[DFT (LDA)] In7P2As5 in #160, V_As^× center (site 2 of 5), 42 atoms/cell: theoretical gap between filled and empty levels = 0.000 eV
[RPBE] AlB2-type zirconium boride in #191, at a pressure of 10 GPa (remark: doubtful): Drude plasma energy (along c) = 4.388 eV
[DFT-PBE] CdIn2Se4 (cadmium indium selenide) in #121, (101) surface plane, slab thickness = 15.9 Å: surface electron affinity = 4.90 eV
[r2SCAN+rVV10] Bi2Sb2Te3 in #166: density = 7.37 g/cm³, cohesive energy = 2.78 eV/atom, states at Fermi level = 0.022 per eV per atom
[DFT-r2SCAN] GaTaFe2 in #225, NM calculation: density = 11.95 g/cm³, cohesive energy = 5.18 eV/atom
[DFT-r2SCAN] beta-sodium azide, at a pressure of 10 GPa: mean electron effective mass = 1.28 m_e
[r2SCAN+U] TiCrO4 in #47: volume = 10.0 Å³/atom
[BLYP] Ba2LaSbO6 in R-3, Mg substituting for La, 1 in 4 (remark: doubtful: it includes the strain energy of another functional's geometry): substitution energy = 4.32 eV
[isotropic Eliashberg theory in PBEsol] TiRh3H in Pm-3m: superconducting temperature by isotropic Eliashberg theory = 0.0 K
[rev-vdW-DF2] ordered Sr1.5Ca0.5TlN in #38: formation energy = -0.64 eV/atom
[DFT-r2SCAN] Na2O2 (disodium peroxide) in #189: density = 2.69 g/cm³, energy above competing phases = -88 meV/atom; vs experimental value: density 2.6 g/cm³ (hexagonal)
[DFT-PBEsol] CuInTe2 (copper indium ditelluride) in #122, at a pressure of 1.5 GPa: bulk modulus = 58 GPa; vs experimental value: CuInTe2 (I-42d) at ambient pressure: bulk modulus 45.4 GPa